First-principles data

formula  space group  case  lab value  theory  remark  result
Mg₂P₂Se₆  R3̄  -  -  r²SCAN  -  net magnetic moment μ 0.0 Bohr magnetons per atom
CsI  Fm-3m  -  CsI (Pm-3m): volume = 47.62 Å³/atom (diffraction)  r²SCAN  -  average volume per atom 59 Å3/atom
NaCrTe2  P-3m1  -  -  r²SCAN  -  DOS effective mass of electrons mde 5.15 m_0; minimum directional electron effective mass 0.61 m_0; electron effective mass in the heaviest direction 36.77 m_0; vertical energy gap from the conduction band edge to the next band up 0.56 eV; valence-band DOS effective mass 1.99 m_0; smallest principal effective mass of holes 0.56 m_0
TiTaN₂  P3̄m1  -  -  MACE-MPA-0 (machine-learned potential)  -  average volume per atom 10 Å3/atom
Mn2AsBr  R-3m  -  -  r²SCAN+U+rVV10  -  average volume per atom 26 Å3/atom
GdTiMoN₄  C2/m  -  -  r²SCAN  -  net magnetic moment μ 1.0 Bohr magnetons per atom
LiYPt₂  Fm3̄m  -  -  r²SCAN  -  density ρ 11.29 g/cm³; crystal binding energy relative to isolated atoms 5.20 eV atom⁻¹; electronic DOS g(EF) 0.269 per eV per atom
vanadium dioxyfluoride  Pc  -  -  PBEsol  -  density ρ 3.30 g/cm³
TiW₂  P3̄m1  -  -  PBE+SOC  -  electronic density of states near the Fermi level (within about 0.2 eV) 1.052 states/eV per atom; ⟨vF⟩ 3.589 10⁵ m/s
WS₂–MoS₂ mixed crystal with 40% MoS₂ and Nb impurities at a density of 10^20.52 cm⁻³ (growth conditions: 1100 °C, anion share 0.8)  -  -  -  HSE06 defect energies with mass action  -  common logarithm of the number of holes per cubic centimeter 20.52; log10 of the solubility limit in cm⁻³ 20.65; solute supersaturation Δμ -0.0926 eV
GaP with 10^17.2 beryllium dopant atoms per cubic centimetre, synthesized at 800 °C with the anion share set to 0.35  -  -  -  HSE (33% exact exchange) defect energies in mass action  -  common logarithm of the number of holes per cubic centimeter 17.17; solute supersaturation Δμ -0.713 eV
Mn₃Fe₂O₈  C2/m  -  -  PBE+U  -  enthalpy of formation -1.8 eV atom⁻¹
CdZnSn2O6  R3  -  -  r²SCAN  doubtful: it includes the strain energy of another functional's geometry  enthalpy of formation -1.7 eV atom⁻¹
(112̄0) LuGaO₃ surface  R3c  slab thickness = 10.8 Å  -  r²SCAN  -  average distance from each atom to its closest neighbor 1.943 Å; slab thickness d between the centres of the outermost atoms 9.771 Å; separation of the closest pair of atoms 1.818 Å
rock-salt strontium oxide  -  -  volume = 14.99 Å³/atom (diffraction)  LDA  -  average volume per atom 16 Å3/atom
Cs₂CeI₆  Fm3̄m  -  -  r²SCAN+rVV10  -  net magnetic moment μ 0.0 Bohr magnetons per atom
AgP₂BiSe₆  R3̄  -  band gap = 1.6 eV (an indirect gap, at 20 K, by optical transmission, on a thin flake)  revPBE+D3(BJ)  -  theoretical largest spacing between adjacent energy levels near the Fermi level 1.384 eV; theoretical HOMO-LUMO gap 1.384 eV
LiAcBi₂Te  P4/nmm  wavelength: 633, thickness: 10  -  r²SCAN  -  smallest principal value of ħω_p 1.46 eV; R(633 nm) 54 %; plasmonic figure of merit −ε′/ε″ at 633 nm 0.32; CIELAB L* 78; colour coordinate a* -7; CIELAB b* 22
Li₈Ca₃ZnF₁₆  P4/nmm  -  -  r²SCAN  -  average volume per atom 10 Å3/atom
Cs₂TeS₃  Pnma  -  -  r²SCANh  -  theoretical direct band gap 3.34 eV; bandgap calculated with spin–orbit coupling (SOC) 3.33 eV; density ρ 3.13 g/cm³; E_hull (compound itself excluded from the hull) 26 meV atom⁻¹
SrLaRh₄  F4̄3m  -  -  anisotropic Eliashberg theory in r²SCAN  -  Tc (anisotropic Eliashberg, r2SCAN) 0.8 K
Cs₃Ga₈Sn  I4̄m2  -  -  PBEsol  -  room-temperature resistivity 132 μΩ cm
L21 LuCu₂In  -  -  -  PBEsol  -  B0 104 GPa
Mo₄CoSiB₂  I4/mcm  -  -  r²SCAN  -  energy gain of the FM state over the most stable alternative spin configuration 21 meV per magnetic atom